Simulation summary

Within r²SCAN, SrRhIrB2 (space group I-4m2) is found to have an incompressibility of 106 GPa. ScPtP (space group Pnma) was studied in r²SCAN, where its incompressibility equals 154 GPa. Co$_{2}$MnTl$_{3}$ (space group No. 123) was studied in r²SCAN, where its incompressibility equals 46 GPa. Within r2SCAN+rVV10, Hf$_{2}$KN$_{5}$Zr$_{2}$ (space group No. 166) is found to have an incompressibility of 180 GPa. Within r²SCAN, Ba$_{5}$O$_{6}$Y (space group No. 12) is found to have an incompressibility of 82 GPa. Within r²SCAN, Ga$_{3}$V$_{8}$ (space group No. 12) is found to have an incompressibility of 143 GPa. O$_{7}$V$_{3}$Zn (space group No. 2) was studied in r2SCAN+U, where its incompressibility equals 88 GPa. Within vdW-DF3-opt2, manganese(II) aluminate spinel is found to have an incompressibility of 188 GPa. As measured, it has a bulk modulus of 200 GPa (single crystal, Brillouin scattering). Within r2SCAN+rVV10, H$_{16}$N$_{4}$O$_{7}$P$_{2}$ (space group No. 15) is found to have an incompressibility of 42 GPa. KNpO2(NO3)3 (space group C2/c) was studied in r²SCAN, where its incompressibility equals 15 GPa. Within r²SCAN, Co$_{2}$CuLa$_{2}$ (space group No. 71) is found to have an incompressibility of 72 GPa. Within r²SCAN, Al$_{3}$AuSr$_{2}$ (space group No. 69) is found to have an incompressibility of 44 GPa.